Calculated properties

We ran r²SCAN + SOC on electrons in In2Ti2O7 (C2/m) and found that its Seebeck coefficient α for a doping density of 1e+18/cm³ at 600 K is -761 uV/K, its Seebeck coefficient α for a doping density of 1e+19/cm³ at 600 K is -563 uV/K, its Seebeck coefficient α for a doping density of 1e+20/cm³ at 600 K is -365 uV/K and its Seebeck coefficient α for a doping density of 1e+21/cm³ at 600 K is -172 uV/K. We ran HSE on the (110) facet of pyrochlore Sc2Si2O7 (Fd-3m, cubic) (terminated by half a plane of ScSi over 2 O, from the bulk band edges) and found that its VBM depth below vacuum is 7.54 eV. When CaTaN2 (R-3m) is calculated with BEEF-vdW, the cell volume per atom is 12.2 Å³/atom. When Ca4GaP (P4/mmm) is calculated with r²SCAN, the Ga quadrupolar coupling magnitude is 15.7 MHz, the highest-frequency Ga NQR line is 7.84 MHz, the EFG Vzz (P) is -0.87 ×10²¹ V/m² and the P-site field-gradient asymmetry parameter is 0.00. We ran r²SCAN on Sc2MgAu4Zn (R-3m) and found that its Drude plasma frequency is 5.97 eV, its rms Fermi velocity ⟨v_F²⟩^(1/2) is 7.23 ×10⁵ m/s, its ρ0 × λ is 10.6 ×10⁻¹⁶ Ω m², its lowest Drude plasma frequency is 5.96 eV, its ωp,max is 6.00 eV and its product of bulk resistivity and mean free path (ρ0λ) along the optimal axis is 10.5 ×10⁻¹⁶ Ω m². We ran r²SCAN+rVV10 on C8H18Cl2Cu2S2 (P2_1/c, monoclinic) and found that its cell volume per atom is 9.3 Å³/atom. In the lab, it shows a volume of 9.87 Å³/atom (298 K, diffraction). We ran r²SCAN on In11Ca3 (Immm, orthorhombic) and found that its cell volume per atom is 27.1 Å³/atom. When Hg2Mg (I4/mmm, tetragonal) is calculated with r²SCAN, the Hg 5d partial density of states at the Fermi level per eV per Hg atom is 0.008.